Computed values

At the r2SCAN+SOC level, monoclinic InPd2SnBi [#12] (remark: doubtful: it includes the strain energy of another functional's geometry) shows an E_f of -0.33 eV/atom.
At the AM05 level, Cd4ZnS4Se [R3m] (remark: doubtful: it includes the strain energy of another functional's geometry) shows an E_f of -0.60 eV/atom.
According to DFT-r2SCAN, orthorhombic HfMn10Si2 [#63] has an E_f of -0.17 eV/atom.
According to r2SCAN+rVV10, C5HF4N [Pnma] has an E_f of -0.72 eV/atom.
According to DFT-r2SCAN, orthorhombic InCu [#51] has an E_f of 0.09 eV/atom.
According to PET-OMat-S (machine-learned potential), trigonal VMoC2 [#156] (superlattice period 2 + 2) has an E_f of -0.19 eV/atom.
At the DFT-r2SCAN level, Zr2RhGe2 [C2/m] shows an E_f of -0.92 eV/atom.
At the DFT-HSE06 level, orthorhombic Nb2InSn3 [#43] shows an E_f of -0.13 eV/atom.
According to optB88-vdW, monoclinic CuGe2P3 [#9] (remark: doubtful: it includes the strain energy of another functional's geometry) has an E_f of -0.09 eV/atom.
According to RPA@r2SCAN, monoclinic B4AsP3 [#8] has an E_f of -0.40 eV/atom.
According to DFT-r2SCAN, monoclinic Y6CAs2 [#14] has an E_f of -0.92 eV/atom.
According to DFT-r2SCAN, orthorhombic BaZn4O5 [#29] has an E_f of -1.82 eV/atom.
According to DFT-r2SCAN, monoclinic Zr6C5O [#12] has an E_f of -1.38 eV/atom.
At the DFT-r2SCAN level, tetragonal ZrIrPt2 [#123] shows an E_f of -0.98 eV/atom.
According to rev-vdW-DF2, monoclinic HfZrTiTe6 [#8] has an E_f of -0.80 eV/atom.
At the WC level, TlRbHgTe [F-43m] shows an E_f of -0.41 eV/atom.
According to AM05, orthorhombic La3FeAl2O9 [#65] (remark: doubtful: it includes the strain energy of another functional's geometry) has an E_f of -3.04 eV/atom.
According to r2SCAN+rVV10, hexagonal molybdenum diselenide [#187] has an E_f of -0.73 eV/atom. In the lab, MoSe2 (P63/mmc) shows a formation enthalpy of -234.2 kJ/mol (powder, 298.15 K, fluorine-combustion calorimetry).
According to r2SCAN+rVV10, monoclinic C9H16N2O4S [#4] has an E_f of -0.36 eV/atom.
According to PBE0, monoclinic KZn4(BO3)3 [#13] has an E_f of -2.07 eV/atom.
According to DFT-PBEsol, tetragonal Fe4IrCoSi2 [#115] has an E_f of -0.39 eV/atom.
At the DFT-r2SCAN level, orthorhombic CaSiO2 [#74] shows an E_f of -2.54 eV/atom.
At the DFT-r2SCAN level, monoclinic Mg3Au4In7 [#12] shows an E_f of -0.24 eV/atom.
According to DFT (LDA), monoclinic Ge7Si [#8] has an E_f of 0.01 eV/atom.